Calculated properties

With SCAN+rVV10, we obtain for BiNi2GaO6 (space group R3) (remark: doubtful: the gap is so narrow that the bands may be crossed or inverted) a computed band gap E_g of 0.08 eV.
Calculations on ScFe3B2 (space group P6/mmm) with r²SCAN yield a computed band gap E_g of 0.00 eV.
Calculations on CdRbAsO4 (space group R-3, No. 148) with HSE yield a computed band gap E_g of 4.11 eV.
With HSE, we obtain for Li8Sb2S (space group Immm, No. 71) a computed band gap E_g of 1.19 eV.
With GW (G0W0@r2SCAN), we obtain for potassium dawsonite (KAl(CO3)(OH)2) a computed band gap E_g of 8.94 eV.
Calculations on zinc gallium aluminum oxide (ZnGaAlO4) (space group Imma, No. 74) with GW (G0W0@r2SCAN) yield a computed band gap E_g of 5.97 eV.
With HSE, we obtain for a thin (0001)-oriented layer of Au-Ag-Zn compound Au8AgZn6 (ca. 11 Å thick, in the ordered crystal's own setting, outermost Au sites occupied by Cu) a computed band gap E_g of 0.00 eV.
With HSEsol, we obtain for barium hafnium nitride (BaHfN2) (space group P4/nmm, No. 129) a computed band gap E_g of 2.19 eV. As measured, it has a band gap of 2.17 eV (polycrystal, optical absorption edge).
Calculations on aluminum bismuth arsenide (Al2BiAs) (space group I-42d, No. 122) with HSE yield a computed band gap E_g of 1.40 eV.
With HSE, we obtain for MoO5P (space group P4/n, No. 85) a computed band gap E_g of 2.74 eV.
With DFT-LDA, we obtain for ZrSnSSe3 (space group Cm) a computed band gap E_g of 0.00 eV.
With HSE, we obtain for Ta4ZnGeC2 (space group P-6m2) (on the lattice of V4ZnGeC2) a computed band gap E_g of 0.00 eV.
Calculations on lanthanum bismuth scandium oxide (LaBiSc2O6) (space group Pmc21, No. 26) with HSE yield a computed band gap E_g of 4.51 eV.
With HSE, we obtain for ordered Ba1.5Ca0.5CoO4 (space group P-3m1, No. 164) (remark: not the ground state) a computed band gap E_g of 2.81 eV.
With HSE, we obtain for C26H40P2 (space group P-1, No. 2) a computed band gap E_g of 4.46 eV.
Calculations on titanium tin oxide (TiSnO4) (space group I-4m2, No. 119) with PBE0 yield a computed band gap E_g of 4.78 eV.
Calculations on C7H6N2O5 (space group Cc, No. 9) with HSE yield a computed band gap E_g of 3.69 eV.
Calculations on KYGeCl6 (space group P-31c) with r2SCAN+rVV10 yield a computed band gap E_g of 4.45 eV.
With HSE, we obtain for BaZnFeF7 (space group P21/c) a computed band gap E_g of 5.09 eV.
Calculations on NdLi3OTeSe (space group P4/nmm, No. 129) with HSE (remark: 4f levels left out) yield a computed band gap E_g of 2.67 eV.
With HISS, we obtain for sodium gold selenide (NaAuSe2) (space group P21/c, No. 14) a computed band gap E_g of 1.88 eV.
With r2SCAN+U+rVV10, we obtain for zirconium vanadium oxide (ZrV2O5) (space group P21/c, No. 14) a computed band gap E_g of 1.02 eV.
Calculations on rubidium lead uranium telluride (Rb2PbUTe4) (space group P2/m, No. 10) with HSE yield a computed band gap E_g of 1.56 eV.
With HSE, we obtain for the Au-In-Bi compound Au9InBi2 (space group P-1, No. 2) a computed band gap E_g of 0.00 eV.